| Compound | Symmetry | Case | observed | Theory | Volume [Å³ per atom] |
|---|---|---|---|---|---|
| AlZrC₂ | #166 | - | - | r2SCAN | 11.5 |
| B1 CaTe | - | - | volume = 31.93 Å³/atom (diffraction) | r2SCAN | 32.6 |
| Sr₂Rh₅B₄ | #69 | - | volume = 14.64 Å³/atom (diffraction) | PBE | 14.5 |
| BaSr2SnS4 | P4/mmm | - | - | r2SCAN | 28.4 |
| CdZnS2 | P-4m2 | at 0.5 GPa | - | PBEsol | 21.7 |
| MgTa₃C₄ | #166 | - | - | PBEsol | 11.2 |
| AgCuAl | P3m1 | - | - | PET-OMat-S (machine-learned potential) | 15.1 |
| BaSrSiSe₄ | #4 | - | - | r²SCAN+rVV10 | 28.9 |
| ordered Ga₀.₅Al₀.₅N | #156 | (0001)-plane biaxial strain: -1.2% | - | PBEsol | 10.7 |
| fluorite-type TbH₂ | - | - | volume = 12.03 Å³/atom (diffraction) | PBE | 12.0 |
| CeCo₂B₂C | #139 | - | - | r2SCAN | 10.8 |
| BaAu₄ | #63 | - | - | r2SCAN | 24.4 |
| La₂CoAlO₆ | #148 | - | - | r²SCAN+U | 10.9 |
| CsHg(CO₃)F | #174 | - | - | r2SCAN | 17.2 |
| MnZr₂NS₂ | #164 | - | - | r²SCAN+rVV10 | 15.5 |
| CdTlSb | #129 | - | CdTlSb (Pnma): volume = 28.34 Å³/atom (diffraction) | r2SCAN | 30.4 |
| ordered ZnSe₀.₅Te₀.₅ | #115 | (001)-plane biaxial strain: -3.6% | - | MACE-MPA-0 (machine-learned potential) | 25.9 |
| BeAlF5 | C2/c | - | - | r²SCAN+rVV10 | 10.4 |
| C14 Laves phase KAu₂ | - | - | volume = 22.34 Å³/atom (diffraction) | r2SCAN | 22.8 |
| 3C-SiC | - | uniaxially strained by +2% along [001] | unstrained SiC (F-43m): volume = 10.35 Å³/atom (diffraction) | Tersoff (force field) | 10.5 |
| SrMg₄Sn₄ | #123 | - | - | r2SCAN | 26.1 |
| rock-salt LaSb | Fm-3m | - | volume = 34.17 Å³/atom (diffraction) | PBEsol | 33.6 |
| CsSnCl₃ | #36 | - | CsSnCl3 (Pm-3m): volume = 33.35 Å³/atom (diffraction) | r²SCAN+rVV10 | 34.4 |
| L21 Cu₂MnIn | - | - | volume = 14.80 Å³/atom (diffraction) | PBE | 14.9 |
| rock-salt CsBr | #225 | - | - | LDA | 43.1 |
| NaIrSe₂ | #166 | - | - | r²SCAN+rVV10 | 20.1 |
| Ba2Mg4Sb3As | Cm | - | - | PET-OMAD-S (machine-learned potential) | 30.3 |
| half-Heusler YPtSb | - | - | volume = 23.05 Å³/atom (diffraction) | LDA | 22.6 |
| NaMgP | #189 | - | - | r²SCAN+rVV10 | 19.6 |
| TiNbCN | #123 | - | - | r²SCAN+D3(BJ) | 10.3 |
| δ-HfN | - | uniaxially strained by +1% along [001] | unstrained HfN (Fm-3m): volume = 11.53 Å³/atom (diffraction) | optB86b-vdW | 11.6 |
| YGa₂ | #191 | - | volume = 21.10 Å³/atom (diffraction) | LAK | 21.5 |